rhombohedral Ca3SiO5: theory against experiment

Lattice constant a: experiment: 7.057 Å (R, single crystal, stabilised with Sr); 7.15 Å (hatrurite); 7 Å (diffraction) | calculated: PBEsol 7.091 Å; r2SCAN 7.119 Å; PBE 7.172 Å
Volume: experiment: 13.10 Å³/atom (diffraction) | calculated: PET-MAD-S 1.6+D3(BJ) (machine-learned potential) 13.45 Å³/atom; SevenNet-l3i5 (machine-learned potential) 14.03 Å³/atom; PBEsol 13.47 Å³/atom; r2SCAN+rVV10 13.5 Å³/atom; PET-OMAD-S+D3(BJ) (machine-learned potential) 13.15 Å³/atom; r2SCAN 13.62 Å³/atom; rigid-ion Morse (force field) 13.98 Å³/atom; PBE0 13.66 Å³/atom; PBE 13.98 Å³/atom
Formation energy: experiment: -700.6 kcal/mol, or -3.376 eV/atom (formation enthalpy, hatrurite); -2929 kJ/mol, or -3.3732 eV/atom (formation enthalpy, hatrurite, 298 K) | calculated: PBEsol -3.099 eV/atom; PBE -3.003 eV/atom; r2SCAN -3.251 eV/atom; MACE-MPA-0 (machine-learned potential) -3.151 eV/atom; SevenNet-l3i5 (machine-learned potential) -3.003 eV/atom; r2SCAN+rVV10 -3.3 eV/atom; PBE0 -3.098 eV/atom
Lattice constant c: experiment: 25.56 Å (hatrurite); 25 Å (rhombohedral); 24.974 Å (R, single crystal, stabilized with Sr, single-crystal X-ray diffraction) | calculated: PBEsol 25.06 Å; PBE 25.42 Å; r2SCAN 25.14 Å
Density: experiment: 3.02 g/cm³ (hatrurite); 3.224 g/cm³ (hexagonal); 3.139 g/cm³ (hatrurite, 298 K); 3.22 g/cm³ (rhombohedral) | calculated: PBEsol 3.127 g/cm³; r2SCAN+rVV10 3.12 g/cm³; PBE0 3.08 g/cm³; PBE 3.013 g/cm³; r2SCAN 3.09 g/cm³
Heat capacity at 300 K: experiment: 41.01 cal/(mol K) (heat capacity, hatrurite, 298 K) | calculated: r2SCAN 171 J/(K mol Ca3SiO5); r2SCAN, quasi-harmonic to first order, at constant pressure, with the electrons' part, if any 171 J/(K mol Ca3SiO5)